Calculated properties

At the DFT (r2SCAN) level, a (100)-oriented surface of tetragonal Sn$_2$CuCoZr$_2$ in I-42d shows a r²SCAN adsorption energy E$_{ads}$ of molecularly adsorbed CH$_4$ of -0.42 eV. At the HSE06+SOC level, holes in tetragonal CdAg$_2$SiTe$_4$ in I-42m shows a (S²σ/τ)_max at T = 300 K of 8.2 ×10¹⁰ W/(m K² s), a (S²σ/τ)_max at T = 600 K of 25 ×10¹⁰ W/(m K² s) and a (S²σ/τ)_max at T = 900 K of 43 ×10¹⁰ W/(m K² s). According to DFT (r2SCAN), Au2Al2Se3S in C2 has an E_above_hull of 95 meV atom⁻¹, a crystal binding energy relative to isolated atoms of 3.70 eV/atom, a crystal density of 6.30 g/cm³ and a heat of formation with spin-orbit effects included of -0.617 eV/atom. According to DFT-PBEsol, ZrW2 in Fd-3m has a DOS near E$_F$ (about ±0.2 eV) of 0.445 states/eV per atom, a G$_{VRH}$ of 90.21 GPa, an E$_{Hill}$ of 239.1 GPa, a c$_{11}$ of 332.6 GPa, a c$_{12}$ of 175.8 GPa and a c$_{44}$ of 99.06 GPa. At the r²SCAN+U level, Ca2GaMoO6 in P21/c shows a mean Bader basin volume V$_{Bader}$ of Ca of 11.3 Å3, a mean Bader basin volume V$_{Bader}$ of Ga of 6.8 Å3, a mean Bader basin volume V$_{Bader}$ of Mo of 9.2 Å3 and a mean Bader basin volume V$_{Bader}$ of O of 12.5 Å3. According to r²SCAN+U, SrCaCoO4 in P-1 has a splitting between the top valence band and the next same-spin band of 0.03 eV. At the r²SCAN+D3(BJ)-ATM+SOC level, orthorhombic InBiS$_3$ in Cmc2$_1$ shows a cell volume per atom of 26.9 Å^3/atom. At the r²SCAN+rVV10 level, Ba2MnInS5 in Cmc21 shows a C44 of 8.8 GPa, a C55 of 28.2 GPa and a C66 of 28.3 GPa. At the HSE06+SOC level, monoclinic Sn$_4$TeSe$_2$S in P2/m shows a number density of carriers of each sign without doping at 300 K of 2.1e+19 per cm³, a number density of carriers of each sign without doping at 600 K of 3.4e+19 per cm³ and a number density of carriers of each sign without doping at 900 K of 5.7e+19 per cm³. According to r²SCAN+rVV10, monoclinic PbAgRb$_2$Cl$_6$ in P2$_1$/c has a computed band gap E$_g$ of 0.00 eV. According to r²SCAN+D3(BJ), triclinic C$_6$H$_9$N$_5$Pd in P-1 (pressurized to 8 GPa) has a cell parameter a of 5.881 Å, a unit-cell parameter b of 6.824 Å, a cell length c of 8.360 Å, a crystal density of 2.658 g/cm³, an average nearest-neighbor distance ⟨d$_{NN}$⟩ of 1.139 Å and a shortest center-to-vertex distance in the H coordination polyhedron of 1.017 Å. In experiments on C6H9N5Pd (P-1), a = 6.906, b = 7.371, c = 8.784 Å (150 K, X-ray diffraction, on the paper's own axes). According to r²SCAN+rVV10, monoclinic UH₈C₁₄O₆ in C2/m, monoclinic has a net spin moment of 0.00 Bohr magnetons per atom. At the DFT (r2SCAN) level, hexagonal Al$_3$CrHf$_3$Ge$_2$ in P-62m shows an E$_{form}$ of -0.44 eV/atom. At the DFT-PBEsol level, cubic Co$_4$NiNb in F-43m (with the lattice vectors of NbIrCo$_4$) shows a minimum optical phonon frequency ω$_{min}$ at the Γ point (imaginary modes negative) of 79.83 1/cm. According to DFT (r2SCAN), orthorhombic ZnTi$_2$ in Cmcm has a net spin moment of 0.20 Bohr magnetons per atom. According to vdW-DF-cx, Ag2AuCu5 in Cmmm (remark: doubtful: it includes the strain energy of another functional's geometry) has a mixing energy relative to Au$_3$Cu$_5$ and Ag$_3$Cu$_5$ in the Cmmm structure of 0.479 meV atom⁻¹. At the DFT (r2SCAN) level, the a-AlYO$_3$/gallium arsenide insulator-semiconductor interface (remark: a learned potential made the glass; this method failed its lab check) shows a density ρ of the insulating film of 4.063 g/cm³ and an electronic dielectric constant of the gate insulator of 3.221. At the DFT (r2SCAN) level, orthorhombic CaSrSi$_2$ in Pmc2$_1$ shows a mean ε2 over 800–2500 nm (interband only, no Drude term) of 9.5. According to DFT (r2SCAN), monoclinic Lu$_3$LaN$_2$Se$_2$F$_2$ in Cm (+1% biaxial strain parallel to (010)) has a computed minimum direct band gap of 2.107 eV. According to hybrid DFT (HSE06), a neutral Se vacancy in Pb3S2Se in P4/mmm (24-atom cell, from the pure elements) (remark: doubtful: it includes the strain energy of another functional's geometry) has a formation enthalpy of 1.99 eV. According to DFT (r2SCAN), the (001) surface of Ca3Au3In in Pnma (ending in CaAu over Au) has an isotropic part of the surface stress tensor (positive for tension) of 0.5 N/m. According to DFT (r2SCAN), tetragonal CuSr$_2$O$_4$ in I4/mmm has a Fermi-level density of states of 0.18 per eV per atom. At the r²SCAN+SOC level, monoclinic K$_4$(H$_2$P$_2$O$_7$)$_2$·H$_2$O in C2/c shows a band gap E$_g$ including spin-orbit coupling (r2SCAN) of 6.01 eV. According to r²SCAN+SOC, tetragonal In$_2$Ba$_2$O$_5$ in P4/mmm (remark: The undoped crystal's own electrons and holes change the coefficient by 10 μV/K or more up to 10¹⁸ per cm³ at 600 K and up to 10¹⁹ at 900 K, and the second set's often at heavier doping and lower temperature too. Those values, of which some even have their sign reversed, hang on the gap, and on giving electrons and holes the same relaxation time. r2SCAN usually makes a gap too narrow. HSE06 gives these bands a gap of 1.45 eV) has an intrinsic thermopower at 600 K with a scattering rate proportional to the density of states of -600 μV/K and an intrinsic thermopower at 900 K with a scattering rate proportional to the density of states of -400 μV/K.